Simulation summary

chromium trifluoride [P4_2/mnm, No. 136]
functional: r2SCAN+U
net magnetic moment: 0.0 μB per atom

RbTaCl6 [C2/c, No. 15]
functional: HSEsol
net magnetic moment: 0.0 μB per atom

hexagonal-diamond germanium [P6_3/mmc, No. 194]
functional: r2SCAN+rVV10
density: 5.34 g/cm³
energy above competing phases: 18 meV/atom
cohesive energy: 4.04 eV/atom
experiment: Ge (Fd-3m): cohesive energy = 377 kJ/mol (atomisation enthalpy); Ge (diamond, Fd-3m): density = 5.32 g/cm³ (298 K)

TlSnTeCl [R3m, No. 160]
functional: r²SCAN
formation energy: -0.7 eV per atom

Zr3CN2 [P-3m1]
functional: r²SCAN
density: 6.99 g/cm³
energy above competing phases: 14 meV/atom
cohesive energy: 7.37 eV/atom
states at Fermi level: 0.30 per eV per atom

α-strontium metatantalate
functional: HSE06
calculated least direct gap: 4.86 eV
experiment: band gap = 4.4 eV (orthorhombic)

protactinium monoxide [Pm-3m, No. 221]
functional: r²SCAN
remark: the magnetic order is undecided
net magnetic moment: 0.3 μB per atom

cadmium(II) chloride [R-3m, No. 166], ε_biax = +2.4% in the (0001) plane
functional: HSE06@PBE
calculated smallest direct gap: 4.669 eV
experiment: unstrained CdCl2 (R-3m): band gap = 6.4 eV (single crystal, near-normal-incidence reflectance)

cubic boron arsenide, ε_biax = -3% in the (001) plane
functional: GFN1-xTB (tight binding)
mean electron effective mass: 0.35 electron masses

BeGeN2 [I-42d]
functional: HSE06
calculated band gap: 4.5 eV
experiment: BeGeN2 (Pmc21): band gap = 4.9 eV (powder, diffuse reflectance)

KSrPt2P2 [P-3m1, No. 164]
functional: r2SCAN+rVV10
least plasma energy over polarisations: 0.58 eV
share of sunlight that a flat surface absorbs: 44 %
plasmonic quality −ε1/ε2 at 633 nm: 1.47
reflectance at 633 nm: 61 %

Hf2N2S [P-3m1, No. 164], P = 6 GPa
functional: PBEsol
volume: 13 Å³ per atom